crystal & space group & case & theory & V/N [Å³/atom] & observed \\
\hline
CuPd$_2$V & P4/mmm & - & vdW-DF3-opt2 & 13.6 & - \\
BLi$_5$N$_4$ & P4/mmm & - & r2SCAN meta-GGA & 10.5 & - \\
Cs2KPaSe4 & P2/m & - & r²SCAN+rVV10 & 35.5 & - \\
RuSi$_3$Y$_3$ & C2/m & - & r2SCAN meta-GGA & 20.3 & - \\
BaGa$_2$LaZn$_2$ & P$\bar{3}$m1 & - & LAK & 27.0 & - \\
Rb2NaNpO4 & P2/m & - & r2SCAN meta-GGA & 17.1 & - \\
magnesium metatitanate (MgTiO$_3$) & I4/m & - & rigid-ion Morse (force field) & 14.8 & MgTiO3 (R-3): volume 10.26 Å³/atom (diffraction) \\
Co$_2$CuMg$_3$ & Cmmm & - & PET-OMat-S (machine-learned potential) & 14.3 & - \\
PTaZr & Pnma & - & r2SCAN meta-GGA & 17.0 & - \\
Cs$_3$H$_9$Ir$_2$ & P6$_3$/mmc & - & r2SCAN meta-GGA & 18.9 & - \\
NbS$_3$Sr & Pm$\bar{3}$m & - & r²SCAN+SOC & 22.6 & - \\
HgZnSe2 & I-42d & - & PET-OMAD-S (machine-learned potential) & 25.3 & - \\
As$_4$Fe$_3$Rh & Pm & - & r2SCAN meta-GGA & 14.7 & - \\
ZrVSb & I4/mmm & - & HISS+SOC & 19.1 & - \\
La6InBi & P4/mmm & - & r2SCAN meta-GGA & 32.8 & - \\
Co$_7$CuNi$_2$ & P3m1 & uniaxially strained by -3.6% along [0001] & EAM (force field) & 11.0 & - \\
Cs2KPuBr6 & Fm-3m & - & r²SCAN+U & 42.5 & - \\
HfMgNi$_4$ & F$\bar{4}$3m & - & rMS-RPBEl & 13.0 & - \\
GeSSn$_2$Te$_2$ & P3m1 & at a pressure of 4 GPa & PET-MAD-S 1.6 (machine-learned potential) & 26.1 & - \\
GeLa$_2$Rh$_3$ & R$\bar{3}$m & - & r²SCAN+SOC & 19.0 & - \\
BaCaGaPt & R3m & - & PET-OMAD-S (machine-learned potential) & 31.8 & - \\
CoHf$_2$Ni & P4/mmm & - & r2SCAN meta-GGA & 15.9 & - \\
Ge$_3$Ni$_4$Ti & Im$\bar{3}$m & - & PET-OMat-S (machine-learned potential) & 12.9 & - \\
F$_6$Fr$_2$NaV & C2/m & - & r²SCAN+U & 18.0 & - \\
Fe$_5$Ni$_6$Pd & Cmmm & uniaxially strained by -1.5% along [100] & MACE-MPA-0 (machine-learned potential) & 11.7 & - \\
Hf$_2$S$_3$Se$_3$ & Pm & - & r²SCAN+D4 & 22.7 & - \\
Ba$_4$Cl$_2$Ge$_3$S$_9$ & P6$_3$ & - & DFT-LDA & 26.1 & volume 27.96 Å³/atom (293 K, diffraction) \\
IrLa$_6$Sb$_2$ & P$\bar{6}$2m & - & r²SCAN+rVV10 & 31.0 & - \\
O$_{13}$Ti$_8$ & R$\bar{3}$ & - & r²SCAN+U & 12.1 & - \\
S$_2$Sb$_2$Te & R$\bar{3}$m & +1.5% equibiaxial strain in (0001) & r²SCAN+D4 & 27.4 & - \\
C$_{13}$H$_{10}$O$_3$S$_4$ & P$\bar{1}$ & - & r²SCAN+rVV10 & 11.7 & - \\
HoMn2 & Fd-3m & - & r2SCAN meta-GGA & 19.6 & volume 17.29 Å³/atom (diffraction) \\